Computed values

Q: What does r2SCAN+rVV10 give for CrPSe3S (No. 12)?
A: The rms displacement at 298 K (Cr, a) is 0.080 Å, the rms displacement at 298 K (Cr, b) is 0.091 Å, the rms displacement at 298 K (Cr, c) is 0.111 Å, the rms displacement at 298 K (P, a) is 0.080 Å, the rms displacement at 298 K (P, b) is 0.099 Å and the rms displacement at 298 K (P, c) is 0.109 Å.

Task: estimate the r2SCAN result for CaLa2Pd4Ga3 intermetallic (No. 115).
Answer: width of hyperbolic range 0.00 eV and mean interband ε2 from 800 to 2500 nm 38

Task: estimate the r2SCAN result for europium ruthenium arsenide (EuRu2As2) (No. 139).
Answer: magnetisation 0.86 T and spin polarisation at Fermi level 32 %
In experiments on it, the saturation moment per atom is 1.352 μB (polycrystal, 2 K, SQUID magnetometry in 10 kOe).

Task: estimate the r2SCAN result for La2YCoIn intermetallic (No. 123).
Answer: interband ε2 (3 eV) 12 and interband ε2 (5 eV) 7.5

Q: What does r2SCAN+rVV10 with HSE06 band edges give for the Br(O) defect in Rb2OHBr (No. 11)?
A: The unpaired electrons (charge +1) is 0.00, the unpaired electrons (charge 0) is 1 and the unpaired electrons (charge -1) is 0.00.

Q: What does r2SCAN+D3(BJ) give for ordered PtSe1.5Te0.5 (No. 156)?
A: The lattice constant a is 3.820 Å, the lattice constant c is 10.29 Å, the density is 9.637 g/cm³, the mean distance to the nearest neighbour is 2.559 Å, the shortest distance from Se to its first shell of neighbours is 2.534 Å and the longest distance from Se to its first shell of neighbours is 2.560 Å.

Q: What does r2SCAN give for LaSr deposited on amorphous HfO2 (remark: a learned potential made the glass)?
A: The work function of the parted electrode is 2.627 eV.

Q: What does HSE06 give for B2AsP (No. 115)?
A: The calculated band gap is 1.80 eV.

Task: estimate the r2SCAN result for Ba5Ga5Bi intermetallic (No. 187).
Answer: interband ε2 (0.5 eV) 18, interband ε2 (0.75 eV) 11, interband ε2 (1 eV) 22, interband ε2 (1.25 eV) 28, interband ε2 (1.5 eV) 29 and interband ε2 (2 eV) 17

Task: estimate the r2SCAN result for Ru3AuAl4 intermetallic (No. 47).
Answer: states at the Fermi level per eV per atom of its element (Ru 4d) 0.29, states at the Fermi level per eV per atom of its element (Au 5d) 0.028 and states at the Fermi level per eV per atom of its element (Al 3p) 0.10

Task: estimate the r2SCAN+SOC result for C20H36BrCuN4 (No. 119).
Answer: valence spin splitting 1 meV and conduction spin splitting 0.00 meV

Task: estimate the r2SCAN with HSE06 band edges result for Mg on Ga's site in hexagonal InGaO3 (P63/mmc).
Answer: unpaired electrons (charge +1) 0.00, unpaired electrons (charge 0) 1 and unpaired electrons (charge -1) 0.00

Q: What does r2SCAN give for cerium tin sulfide (Ce2SnS5) (No. 55)?
A: The field gradient Vzz (Sn) is 3.41 ×10²¹ V/m² and the field gradient's asymmetry (Sn) is 0.17.

Task: estimate the r2SCAN result for zavaritskite (BiOF) (No. 129) (remark: has imaginary modes; without LO-TO splitting).
Answer: highest zone-center phonon frequency 536 cm⁻¹

Q: What does r2SCAN with HSE06 band edges give for the F(O) defect in AgSnO5As (No. 15) (4e Wyckoff site, (x, y, z) = (0, 0.08, 0.25))?
A: The transition level above valence band (+1/0) is 2.25 eV and the transition level below conduction band (+1/0) is 0.04 eV.

Q: What does r2SCAN+rVV10 with HSE06 band edges give for the V(Sn) defect in kesterite SnZnAg2Te4 (remark: further charges may be stable)?
A: The transition level above valence band (-2/-3) is 0.83 eV and the transition level below conduction band (-2/-3) is 0.05 eV.